Calculated properties

Crystal, Space group, System, experiment, Theory, Remark, Average volume per atom [Å³/atom]
CoSr₃Sb₂O₉, "C2/m, No. 12", -, -, r2SCAN+U+rVV10, -, 12.7
Ba2La4SO7, R3m, +3% biaxial strain in the (0001) plane, -, DFT (r2SCAN), -, 22.5
Pb₃B₃O₁₀N, "Pnma, No. 62", -, "volume = 13.46 Å³/atom (293 K, diffraction)", BLYP, it relaxed far from the starting structure, 15.4
Al₃Pt, "P3̄m1, No. 164", -, -, vdW-DF-cx, -, 15.7
AlS, "I4/mmm, No. 139", -, -, TM, -, 17.0
AuSrBaGe₂Si, "Fmmm, No. 69", -, -, DFT (r2SCAN), -, 25.9
YKSe₂, "P3̄m1, No. 164", -, -, hybrid DFT (HSE06), -, 29.5
OsGe, "P2₁3, No. 198", -, -, DFT (r2SCAN), -, 14.7
Au₄YLa₃Ge₄, "C2/m, No. 12", -, -, PET-OMat-S (machine-learned potential), -, 23.5
CuSbS₂, "P3m1, No. 156", -, CuSbS2 (Pnma): volume = 20.69 Å³/atom (diffraction), DFT (r2SCAN), -, 20.6
RbZn₃C₄O₁₂, "R32, No. 155", -, -, DFT (r2SCAN), -, 11.0
TaTe₂, "R3m, No. 160", under 6 GPa pressure, TaTe2 (C2/m) at ambient pressure: volume = 26.32 Å³/atom (diffraction), BEEF-vdW, -, 24.9